DFT results

r²SCAN gives LiMg3Pt4 [P4/mmm, no. 123] a volume of 14.9 Å³/atom.

PET-OMAD-S (machine-learned potential) gives Pb3NBi [P6_3/mmc, no. 194] a volume of 25.4 Å³/atom.

r²SCAN predicts that LaPdPt [Imma] has a volume of 19.9 Å³/atom.

PBEsol predicts that CoNi [R-3m, no. 166] has a volume of 10.4 Å³/atom.

r²SCAN gives Mg2NF [I4_1/amd, no. 141] a volume of 10.9 Å³/atom. In the lab, it shows a volume of 11.00 Å³/atom (diffraction).

r²SCAN predicts that Ca3Au7Ge4 [C2/m, no. 12] has a volume of 20.1 Å³/atom.

r²SCAN predicts that CuZn5Ga [C2/c, no. 15] has a volume of 15.1 Å³/atom.

HSE06+D3 gives Hf2SnS4Se2 [P3m1, no. 156] a volume of 24.0 Å³/atom.

PBEsol gives Sn2Ge2SSe3 [I4/mmm, no. 139] (at 1 GPa) a volume of 23.0 Å³/atom.

revPBE0 predicts that Zn5S4Se [R3m] has a volume of 20.9 Å³/atom.

r²SCAN predicts that Cd5ZnO6 [C2/m, no. 12] has a volume of 12.5 Å³/atom.

SevenNet-0 (machine-learned potential) gives GdCuO3 [R-3c, no. 167] a volume of 11.2 Å³/atom.

PET-MAD-S 1.6 (machine-learned potential) gives Ag4Al3 [R3, no. 146] a volume of 16.5 Å³/atom.

PET-OMat-S (machine-learned potential) predicts that LiBeAs [P4/nmm, no. 129] (+3% biaxial strain in the (100) plane) has a volume of 15.3 Å³/atom. When unstrained LiBeAs (P4/nmm) is measured, the volume is 14.57 Å³/atom (diffraction).

AM05 gives Fr2AuCl5 [P4/mmm, no. 123] (remark: doubtful: it relaxed to a cell whose proportions differ from the given one's by over 8%) a volume of 37.8 Å³/atom.

r2SCAN+rVV10 predicts that WBi3 [P3m1, no. 156] has a volume of 30.6 Å³/atom.

PBEsol gives La6TeS12 [R-3, no. 148] a volume of 26.2 Å³/atom.

r2SCAN+rVV10 predicts that NaCeTe2 [R-3m, no. 166] has a volume of 33.5 Å³/atom.

r²SCAN predicts that VO2 (vanadium dioxide) [I-4m2, no. 119] has a volume of 11.4 Å³/atom. In the lab, VO2 (P21/c) shows a volume of 9.79 Å³/atom (diffraction).

r2SCAN+rVV10 gives C6H4Br2O2S [Cc, no. 9] a volume of 13.3 Å³/atom. As measured, it has a volume of 13.72 Å³/atom (100 K, diffraction).

PBEsol gives YMn2Zn [R3m, no. 160] a volume of 16.6 Å³/atom.

r2SCAN+rVV10 gives LiAgGa2S4 [I-4] a volume of 20.5 Å³/atom.

r²SCAN predicts that Nb3CoAl3Si2 [P-62m, no. 189] has a volume of 14.6 Å³/atom.

HSE06 predicts that gamma-dicalcium silicate [Pnma, no. 62] has a volume of 13.8 Å³/atom. Measurements on it find a volume of 13.72 Å³/atom (diffraction).

r²SCAN predicts that Mn3SiO8 [C2/m, no. 12] has a volume of 8.8 Å³/atom.

r²SCAN gives CrPdPt4 [Pmmm, no. 47] a volume of 14.9 Å³/atom.

r²SCAN gives Zr6IrIn [R-3, no. 148] a volume of 21.4 Å³/atom.

PBEsol+D3(BJ) predicts that B4PAs2Sb [Pmm2, no. 25] has a volume of 13.7 Å³/atom.

r²SCAN predicts that mohite (dicopper tin trisulfide) (at 9 GPa) has a volume of 18.1 Å³/atom. Measurements on Cu2SnS3 (Cc) at ambient pressure find a volume of 20.06 Å³/atom (293 K, diffraction).

LDA gives BaSrCa2O2Se2 [P3m1] a volume of 24.8 Å³/atom.

r2SCAN+U gives SrLaCrSnO6 [Pc, no. 7] a volume of 12.6 Å³/atom.

BEEF-vdW gives Na2CdSnS4 [C2] a volume of 27.9 Å³/atom.